With DFT (r2SCAN), we obtain for Cs₃Ag₂F₉ (space group P3̄m1) a hull distance of 25 meV/atom, an E_coh of 3.17 eV atom⁻¹ and a calculated density of 4.86 g/cm3.
With r2SCAN+SOC, we obtain for PtAl₄Ge (space group P4/mmm) a formation energy from the elements of -0.51 eV atom⁻¹.
With DFT (r2SCAN), we obtain for TiRh3B (space group Pm-3m) a calculated density of 9.209 g/cm3, a mean nearest-neighbour distance of 2.191 angstrom, a unit cell dimension a of 4.046 angstrom and an average of the 12 shortest interatomic distances from the Ti site of 2.861 angstrom.
With DFT (PBEsol), we obtain for ordered NiGe₀.₅Si₀.₅ (space group P2₁/m) a formation energy from the elements of -0.48 eV atom⁻¹.
With r2SCAN+rVV10, we obtain for Te₆O₁₁Br₂ (space group Cmcm) a hull distance of 0.0 meV/atom, an E_coh of 3.64 eV atom⁻¹, a calculated density of 5.80 g/cm3 and a ΔHf (incl. SOC) of -1.024 eV atom⁻¹.
With r2SCAN with HSE06 band edges, we obtain for N replacing P (NP) in AlGeP (space group P3m1) (1b site (1/3, 2/3, 0.08), under the growth conditions most favorable for the defect) a charge-state 0 formation energy (EF at the VB maximum) of 2.05 eV.
With r2SCAN+rVV10 shifted to the HSE06 gap, we obtain for C₂H₆O₆Sr (space group P2₁2₁2₁) a na(589 nm) of 1.51, a refractive index along the b axis at 589 nm of 1.58 and a refractive index n in the crystallographic c direction at λ = 589 nm of 1.56.
Calculations on LaCuO₂ (space group P6₃/mmc) with DFT (r2SCAN) yield a total magnetic moment per atom of 0.00 Bohr magnetons per atom.
With DFT (r2SCAN), we obtain for ZrNb₃O₆ (space group R3̄) (at T = 300 K) a lattice contribution to the thermal conductivity of 12 W m-1 K-1, a monoisotopic lattice thermal conductivity of 12 W m-1 K-1, a polycrystalline lattice thermal conductivity (100 nm grain size) of 5.6 W m-1 K-1, a lattice contribution to the thermal diffusivity of 5.4 mm²/s, a volumetric heat capacity at constant volume of 2.27 MJ/(m³ K) and a heat-capacity-weighted relative anharmonic linewidth (% of phonon frequency) of 0.94.
With HSE06+SOC, we obtain for n-type conduction in CuMg₁₄AlO₁₆ (space group P4/mmm) a (S²σ/τ)_max at T = 300 K of 2.5 ×10¹⁰ W/(m K² s), a (S²σ/τ)_max at T = 600 K of 6.9 ×10¹⁰ W/(m K² s) and a (S²σ/τ)_max at T = 900 K of 12 ×10¹⁰ W/(m K² s).
Calculations on TiTaCu (space group P4/nmm) with DFT (r2SCAN) yield an elastic stiffness C11 of 203 GPa, an elastic stiffness C12 of 135 GPa, an elastic stiffness C13 of 130 GPa, an elastic stiffness C33 of 230 GPa, an elastic stiffness C44 of 77.3 GPa and an elastic stiffness C66 of 85.1 GPa.
With DFT (r2SCAN), we obtain for Ca₅FePb₃ (space group P6₃/mcm) a calculated energy gap including spin-orbit interaction of 0.00 eV.
With DFT (r2SCAN), we obtain for Sc₅VN₆ (space group C2/m) an ωp of 1.87 eV, an rms band velocity at the Fermi level of 2.80 ×10⁵ m/s, a ρ·λ of 46.5 ×10⁻¹⁶ Ω m², a lowest plasma frequency ωp of 1.19 eV, a maximum plasma frequency of 2.34 eV and a ρλ product along the best axis of 31.4 ×10⁻¹⁶ Ω m².
Calculations on BaCu₂Se₂ (101) [Pnma] on a Bi₂GeTe₄ (0001) [R3̄m] substrate with r2SCAN+rVV10 yield a work of separation (WoS) of 0.385 J m-2, a minimum interfacial distance of 2.68 angstrom and an interface dipole Δ of 0.119 eV.
Calculations on GdZnGa (space group P6₃/mmc) with DFT (r2SCAN) yield a G of 54.5 GPa, an elastic modulus of 132 GPa, a Poisson's coefficient ν of 0.21, a calculated density of 7.92 g/cm3, a bulk modulus (K) of 73.2 GPa and an elastic anisotropy index Aᵁ of 0.93.
When ThCu2P2 (P-3m1) is measured, the volume is 18.18 Å³/atom (diffraction). Calculations on ThCu2P2 (space group P-3m1) with DFT (r2SCAN) yield a mean atomic volume of 18.1 Å3/atom.
Calculations on the (10-14) surface of LaMg2Ni9 (space group R-3m) with DFT (r2SCAN) yield a workfunction of 3.90 eV.
Calculations on H replacing S (HS) in 2H-WS₂ with r2SCAN+rVV10 with HSE06 band edges yield an emission linewidth at 300 K for hole capture by the -1 charge state of 0.25 eV.
With PET-OMat-S+D3(BJ) (machine-learned potential), we obtain for 1T-HfSe2 (space group P-3m1) (at 6 GPa) a lowest optical-branch frequency at the BZ center (negative for an imaginary mode) of 110.5 cm^-1.
Calculations on F on S's site in Sb2S3 (space group C2/m) (site 4i at 0.43 0 0.66) with hybrid DFT (HSE06) yield a (+/−) defect level above the top of the valence band of 1.49 eV and a (+/−) defect level below the bottom of the conduction band of 0.12 eV.
With DFT (r2SCAN), we obtain for PrAlGe (space group I4₁md) a colour parameter L* of 76, an a* coordinate in CIELAB color space of 0.00, a CIE 1976 b* coordinate of 6 and a C* value in CIELAB color space of 6.
With HSE06+SOC, we obtain for mobile holes (h⁺) in CaAg₂GeSe₄ (space group I222) a (S²σ/τ)_max at T = 300 K of 3.1 ×10¹⁰ W/(m K² s), a (S²σ/τ)_max at T = 600 K of 8.7 ×10¹⁰ W/(m K² s) and a (S²σ/τ)_max at T = 900 K of 16 ×10¹⁰ W/(m K² s).
With DFT (r2SCAN), we obtain for Y₂NbRuSi₂ (space group P4̄m2) a mean atomic volume of 19.7 Å3/atom.
With r2SCAN with HSE06 band edges, we obtain for WSi2 on Si(111), with segregated As (remark: this method failed its lab check) an n-type barrier height of 0.46 eV and a p-type barrier height of 0.66 eV.
With DFT (r2SCAN), we obtain for V₄InC₂P (space group P6̄m2) an average interband ε₂ between 800 and 2500 nm of 30.
With r2SCAN+rVV10, we obtain for CsNaAg2Po2 (space group P-3m1) an n-type DOS effective mass of 0.060 mₑ, a CB effective density of states at 300 K of 3.7e+17 cm⁻³, a gap to the next-higher conduction band of 0.39 eV, a hole effective mass mp* of 0.43 mₑ, an effective hole mass for density of states calculations of 0.88 mₑ and an effective valence band density of states (300 K) of 2.1e+19 cm⁻³.
Calculations on KTlMnSnI₆ (space group R3) with TASK yield a me* of 0.38 mₑ.
With DFT (r2SCAN), we obtain for SrAgF6 (space group P-1) a ΘCW of -32 K.
With WC, we obtain for hexagonal diamond Sn (biaxial ε∥ = -1%, (0001) plane) a lowest optical-branch frequency at the BZ center (negative for an imaginary mode) of 26.55 cm^-1.
Calculations on BaMgPt2In (space group I-4m2) with hybrid DFT (HSE06) yield a lowest optical-branch frequency at the BZ center (negative for an imaginary mode) of 81.11 cm^-1.
Calculations on Sc₆TeSe₄ (space group C2/m) with MACE-MPA-0 (machine-learned potential) yield a formation energy from the elements of -1.33 eV atom⁻¹.
Calculations on the (112) face of Fe₈Co₂Si (space group C2/m) with DFT (r2SCAN) yield a workfunction of 4.82 eV.